Q: What does r²SCAN give for STl2 in No. 164?
A: The unit cell dimension a is 4.179 Å, the lattice parameter c is 6.307 Å, the theoretical density is 7.673 g/cm3, the ⟨dNN⟩ is 2.930 Å and the mean Tl–neighbor distance (3 nearest neighbors) is 2.930 Å.
Experiment gives it a = 4.05, c = 6.063 Å (diffraction). Experiment gives STl2 (R-3) a density of 8.39 g/cm³ (298 K).

Q: What does r2SCAN+D4 give for CsCl-type AuCs?
A: The unit cell dimension a is 4.243 Å.
Measurements on AuCs (Pm-3m) find a = 4.263 Å (X-ray diffraction).

Q: What does r2SCAN+rVV10 give for Ge2Te3 in No. 162 (uniaxial [0001] strain of +1%)?
A: The unit cell dimension a is 6.935 Å, the lattice parameter c is 7.146 Å, the theoretical density is 5.893 g/cm3, the ⟨dNN⟩ is 2.617 Å, the shortest Ge–neighbor distance in the first coordination shell is 2.416 Å and the longest Ge–X distance (X = first-shell neighbor) is 2.932 Å.

Q: What does r²SCAN give for rhodium replacing cobalt in CoRuY2 in No. 123 (1 of 8 replaced) (remark: doubtful: the cells may be in different spin or electronic states, so their differences needn't come from the stated change)?
A: The unit cell dimension a is 4.799 Å, the lattice parameter c is 3.390 Å, the ⟨d⟩ from the doped site to its 8 NNs is 2.955 Å and the relative change in volume per atom is 2.523 %.

Task: estimate the r²SCAN result for MgMnPt2 in No. 47 (at 3 gigapascals).
Answer: unit cell dimension a 3.494 Å, cell length b 4.128 Å, lattice parameter c 4.129 Å, theoretical density 13.09 g/cm3, ⟨dNN⟩ 2.704 Å and shortest Pt–neighbor distance in the first coordination shell 2.704 Å

Q: What does r2SCANh give for B2 AuY?
A: The unit cell dimension a is 3.583 Å.
Measurements on it find a = 3.559 Å (CsCl type, 298 K).

Q: What does GGA-PBEsol give for Au3Fe2Ir2Pt in No. 47 (-1.6% biaxial strain parallel to (010))?
A: The unit cell dimension a is 3.867 Å, the cell length b is 4.012 Å, the lattice parameter c is 7.553 Å, the theoretical density is 18.16 g/cm3, the ⟨dNN⟩ is 2.692 Å and the shortest Au–neighbor distance in the first coordination shell is 2.690 Å.

Task: estimate the GGA-PBEsol result for vacancy-ordered double perovskite Cl6Cs2Pt (at 2 gigapascals).
Answer: unit cell dimension a 9.792 Å, theoretical density 4.766 g/cm3, ⟨dNN⟩ 2.573 Å, shortest Pt–neighbor distance in the first coordination shell 2.319 Å, longest Pt–X distance (X = first-shell neighbor) 2.319 Å and (V − V0)/V0 -11.03 %
As measured, Cl6Cs2Pt (Fm-3m) at ambient pressure has a density of 4.197 g/cm³. As measured, Cl6Cs2Pt (cubic, Fm-3m) at ambient pressure has a = 10.19 Å (powder X-ray diffraction).